crystal  space group  system  method  result  measured
titanium(IV) selenide  R-3m, #166  (0001) surface  r2SCAN+D4  surface energy γ 0.09 J/m^2  -
La4Pb3  I-43d, #220  -  GGA-PBEsol  enthalpy of formation -0.63 eV per atom  formation enthalpy -489 kJ/mol (at 300 K, by direct isoperibol calorimetry)